beta-HgS (F-43m): theory against experiment

C44: calculated: r²SCAN+rVV10 20.82 GPa; BLYP 22.66 GPa; PET-OMat-S+D3(BJ) (machine-learned potential) 25.79 GPa; revPBE 24.04 GPa; PET-MAD-S 1.6+D3(BJ) (machine-learned potential) 17.38 GPa; SevenNet-0 (machine-learned potential) 12.79 GPa; DFT (PBE) 23.99 GPa; PET-OMAD-S (machine-learned potential) 22.35 GPa; DFT (r2SCAN) 22.27 GPa; PET-OMat-S (machine-learned potential) 25.96 GPa; DFT (LDA) 24.56 GPa; optB88-vdW 19.27 GPa; DFT (PBEsol) 24.45 GPa; MACE-MPA-0 (machine-learned potential) 24.25 GPa | measured: 26.4 GPa (β, 300 K)
Density: calculated: r²SCAN+D3(BJ) 7.495 g/cm³; r²SCAN+rVV10 7.54 g/cm³; DFT (LDA) 7.774 g/cm³; HSEsol 7.73 g/cm³; DFT (PBEsol) 7.567 g/cm³; hybrid DFT (HSE06) 7.43 g/cm³; B3LYP 7.01 g/cm³; HSE06+D3 7.75 g/cm³; DFT (r2SCAN) 7.381 g/cm³; PBE+D3(BJ) 7.482 g/cm³; DFT (PBE) 7.134 g/cm³ | measured: 7.712 g/cm³ (sphalerite, 298 K, X-ray density); 7.73 g/cm³ (β (black), powder)
C11: calculated: WC 70.05 GPa; BLYP 51.46 GPa; SevenNet-0+D3(BJ) (machine-learned potential) 57.17 GPa; CHGNet 0.3.0 (machine-learned potential) 73.35 GPa; revPBE 55.61 GPa; DFT (LDA) 77.73 GPa; optB88-vdW 59.43 GPa; DFT (PBE) 61.31 GPa; PBEsol+D3(BJ) 74.54 GPa; DFT (r2SCAN) 68.27 GPa; DFT (PBEsol) 71.12 GPa; PW91 61.45 GPa; SG4 70.14 GPa; MACE-MPA-0 (machine-learned potential) 58.37 GPa | measured: 81.3 GPa (β, 300 K)
Entropy at 300 K: calculated: DFT (PBE) 90.38 J/(K mol HgS); DFT (PBEsol) 87.5 J/(K mol HgS) | measured: 84.1 J/(mol K) (standard entropy, black, 298 K)
Volume: calculated: DFT (PBEsol) 25.53 Å³/atom; MS2 26.26 Å³/atom; DFT (LDA) 24.79 Å³/atom; PET-MAD-S 1.6 (machine-learned potential) 26.15 Å³/atom; hybrid DFT (HSE06) 26.01 Å³/atom; DFT (PBE) 27.05 Å³/atom; SCAN+rVV10 25.46 Å³/atom; r²SCAN+rVV10 25.61 Å³/atom; BLYP+D3(BJ) 25.77 Å³/atom; SG4 25.5 Å³/atom; Stillinger-Weber (force field) 25.13 Å³/atom; rMS-RPBEl 26.77 Å³/atom; PET-OMAD-S+D3(BJ) (machine-learned potential) 24.57 Å³/atom; r²SCAN+SOC 25.98 Å³/atom | measured: 25.05 Å³/atom (diffraction)
Thermal expansion at 300 K: calculated: PBEsol, quasi-harmonic to first order 3.2 10⁻⁶/K; DFT (PBEsol) 2.571 10⁻⁶/K; DFT (PBE) 6.579 10⁻⁶/K | measured: 7.7 10⁻⁶/K (zincblende, 300 K)